r2SCAN predicts that CaMg4Zn2 intermetallic in No. 65 (remark: metallic, and in good metals electrons carry most of the heat) has a bulk over shear modulus of 2.37, a longitudinal sound speed of 4.81 km/s, a transverse sound speed of 2.50 km/s, a mean sound speed of 2.80 km/s, a Debye temperature of 296 K and a minimum lattice thermal conductivity of 0.69 W/(m K).
r2SCAN gives SrHg2F8 (strontium mercury fluoride) in No. 97 an energy above hull of 16 meV/atom, a cohesive energy of 2.95 eV/atom, a density of 5.82 g/cm³ and a formation energy with spin-orbit coupling of -2.075 eV/atom.
r2SCAN gives AgGa9Al2 intermetallic in No. 12 (remark: metallic, and in good metals electrons carry most of the heat) a bulk over shear modulus of 3.11, a longitudinal sound speed of 3.85 km/s, a transverse sound speed of 1.83 km/s, a mean sound speed of 2.05 km/s, a Debye temperature of 234 K and a minimum lattice thermal conductivity of 0.61 W/(m K).
r²SCAN+rVV10 gives Ba2PtBi2 intermetallic in No. 12 a volume of 33.7 Å³ per atom.
r2SCAN gives ZrPdCuZn intermetallic in No. 216 a colour CIELAB (L*) of 68, a colour CIELAB (a*) of -5, a colour CIELAB (b*) of -1 and a colour CIELAB (C*) of 5.
r2SCAN predicts that K2Zr(NH2)6 in No. 167 has a field gradient Vzz (K) of 0.86 ×10²¹ V/m², a field gradient's asymmetry (K) of 0.00, a quadrupole coupling size (K) of 1.26 MHz, a highest NQR line (K) of 0.629 MHz, a field gradient Vzz (Zr) of 1.26 ×10²¹ V/m² and a field gradient's asymmetry (Zr) of 0.00.
HSE06 gives a defect pair of aluminum-site zirconium and oxygen-site carbon in α-Al2O3 a net spin moment (charge +3) of 0 μB, a net spin moment (charge +2) of 1 μB, a net spin moment (charge +1) of 0 μB, a net spin moment (charge 0) of 1 μB and a net spin moment (charge -1) of 0 μB.
r²SCAN+rVV10 gives K2HgSnS4 (potassium mercury tin sulfide) in No. 121 a formation energy of -0.90 eV per atom.
HSE06 predicts that CuTe in P-3m1 has a calculated band gap of 0.00 eV.
r²SCAN+rVV10 shifted to the HSE06 gap predicts that AgScNpSe4 (silver scandium neptunium selenide) in No. 74 has a calculated onset above band gap of 0.18 eV, an onset of direct absorption at 10 per μm of 2.36 eV, a direct absorption at 589 nm of 2.9 per μm and an efficiency of an ideal solar cell 0.5 μm thick by direct absorption of 21.0 %.
PBEsol gives UCd2P2O10 in No. 12 (remark: without LO-TO splitting) a highest zone-center phonon frequency of 1049 cm⁻¹.
r²SCAN+U predicts that the (010) surface of Ni(BF4)F in C2/c (ending in 2 F over B) has a moment within spheres of topmost atoms (Ni) of 1.72 μB.
r2SCAN gives Cu6Zn2Sn in C2/m an electrons per atom (filled shells, Sn 5p) of 3.6 and a band centre from the Fermi level (filled shells, Sn 5p) of -4.04 eV.
HSE06 gives Mg2Zn3TeS4 in No. 119 (temperature: 300) a lattice thermal conductivity in its best direction at 300 K by the Boltzmann equation in HSE06 of 9.78 W/(m K), a mean lattice thermal conductivity with one isotope of each element at 300 K by the Boltzmann equation in HSE06 of 8.05 W/(m K), a share of the heat-carrying phonons' scattering that is by four-phonon collisions at 300 K by the Boltzmann equation in HSE06 of 12.7 %, a free path beyond which half of the heat is carried at 300 K by the Boltzmann equation in HSE06 of 58.9 nm, a lattice thermal conductivity along a at 300 K by the Boltzmann equation in HSE06 of 9.78 W/(m K) and a lattice thermal conductivity along b at 300 K by the Boltzmann equation in HSE06 of 9.78 W/(m K).
r²SCAN+rVV10 gives RbLiMgPo2 in No. 119 a nearest neighbours (Li–Po) of 2.89 Å, a nearest neighbours (Mg–Po) of 2.89 Å and a nearest neighbours (Rb–Po) of 3.93 Å.
PBEsol gives Li2O (lithium oxide) in No. 225 (+4.5% shear strain between [001] and [110]) (remark: without LO-TO splitting) a highest zone-center phonon frequency of 542 cm⁻¹. Experimentally, unstrained Li2O (antifluorite, Fm-3m) has a highest zone-centre phonon of 520 cm⁻¹ (powder, Raman spectroscopy).
GFN1-xTB (tight binding) predicts that Rh (+1.2% uniaxial strain along [111]) has an energy relative to the unstrained cell of 1.746 meV/atom and a uniaxial stress, positive in tension of 2.857 GPa.
RPA@r²SCAN predicts that zinc-blende MgSe has an energy relative to the NiAs type structure of -4.24 meV/atom.
r2SCAN predicts that Cr4As3P in No. 25 has a states at the Fermi level of 0.33 per eV per atom.
r²SCAN with spin–orbit coupling gives CB electrons in Ba4AsPO in No. 63 (remark: The undoped crystal's own electrons and holes change the coefficient by 10 μV/K or more up to 10¹⁸ per cm³ at 900 K, and the second set's often at heavier doping and lower temperature too. Those values hang on the gap, and on giving electrons and holes the same relaxation time. r2SCAN usually makes a gap too narrow. HSE06 gives these bands a gap of 1.19 eV) a Seebeck coefficient at 900 K (doping 1e+18 per cm³) of -482 μV/K, a Seebeck coefficient at 900 K (doping 1e+19 per cm³) of -312 μV/K and a Seebeck coefficient at 900 K (doping 1e+20 per cm³) of -142 μV/K.
HSE06 gives a (11-20) slab of SrPtWO6 (strontium platinum tungsten oxide) in No. 149 (10.5 Å film) (remark: doubtful: a missing or small moment may come from starting with too little spin, or none) a surface electron affinity of 5.12 eV.
r²SCAN+rVV10 shifted to the HSE06 gap predicts that CaSn2Se3 (calcium tin selenide) in No. 71 has a refractive index at 589 nm (along a) of 5.07, a refractive index at 589 nm (along b) of 4.79 and a refractive index at 589 nm (along c) of 4.37.
r2SCAN gives monoclinic Ag2Mo2O7 in P21/c a formation energy of -1.60 eV per atom.
r2SCAN predicts that Ba2PdCu2 intermetallic in No. 12 has a states at the Fermi level per eV per atom of its element (Ba 5d) of 0.60, a states at the Fermi level per eV per atom of its element (Pd 4d) of 0.14 and a states at the Fermi level per eV per atom of its element (Cu 3d) of 0.063.